compound & symmetry & case & functional & electronic specific heat coefficient C$_{el}$/T [mJ/(mol K²)] & observed \\
\hline
Nb$_2$AlMo & Fm$\bar{3}$m & - & PBEsol+DMFT & 13.032 & - \\
YTi5Al4 & P4/mmm & - & PBEsol+DMFT & 31.13 & - \\
Co$_3$Ni$_2$(10$\bar{1}$1) surface & R$\bar{3}$m & 4.2 Å thick & PBEsol+DMFT & 101.70 & - \\
CoAuCu & P3m1 & ε$_{biax}$ = +2% in the (11$\bar{2}$0) plane & PBEsol+DMFT & 101.52 & - \\
LaCoAl & C2/m & - & PBEsol+DMFT & 7.074 & - \\
Nb$_2$NiBi & P2$_1$/m & - & PBEsol+DMFT & 10.100 & - \\
Co4Ga & I4/m & -2.4% biaxial strain in the (001) plane & PBEsol+DMFT & 51.05 & - \\
Ti$_2$WIn & P4/mmm & - & PBEsol+DMFT & 6.916 & - \\
Zr$_3$RuFe$_2$ & P4/mmm & - & PBEsol+DMFT & 9.960 & - \\
Nb$_2$TaSiGe$_5$ & C2 & ε$_{biax}$ = -2.4% in the (001) plane & PBEsol+DMFT & 10.836 & - \\
rutile RuO$_2$ & - & ε$_{biax}$ = -0.75% in the (001) plane & PBEsol+DMFT & 12.378 & RuO2 (P42/mnm): Sommerfeld coefficient 5.13 mJ/(mol K²) (from 1.1 to 10 K, from the heat capacity, on a single crystal) \\
LaPdGe$_2$Si & - & (100)-oriented film, approximately 11 Å thick, indexed in the unit cell of the ordered structure & PBEsol+DMFT & 3.725 & - \\
CrFe$_5$Al$_4$ & P4/mmm & +2.25% [001] uniaxial strain, lateral dimensions fixed & PBEsol+DMFT & 49.41 & - \\
ZrV$_5$Ga$_2$N$_2$ & Amm2 & - & PBEsol+DMFT & 24.58 & - \\
VSn$_2$Pt$_2$S$_{10}$ & P$\bar{3}$m1 & - & PBEsol+DMFT & 49.48 & - \\
LaCoGe & P4/nmm & biaxially strained by -2.25% in the (001) plane, cell otherwise fixed & PBEsol+DMFT & 10.869 & - \\
Ni$_2$CuAgIn$_2$ & Amm2 & - & PBEsol+DMFT & 8.688 & - \\
LaNi2GeSb & P4/nmm & (110) surface, 4.3 Å film & PBEsol+DMFT & 9.970 & - \\
VFe3 & I4/mmm & - & PBEsol+DMFT & 71.40 & - \\
Ti$_6$Al$_2$N & Fm$\bar{3}$m & - & PBEsol+DMFT & 36.711 & - \\
Ru$_4$CoNi$_2$ & Fmm2 & - & PBEsol+DMFT & 35.245 & - \\
CoCrP$_2$ & Pmc2$_1$ & - & PBEsol+DMFT & 18.160 & - \\
CaTi$_2$Au$_3$ & P4/mmm & - & PBEsol+DMFT & 34.206 & - \\
Co3CuAl3 & R3m & - & PBEsol+DMFT & 68.229 & - \\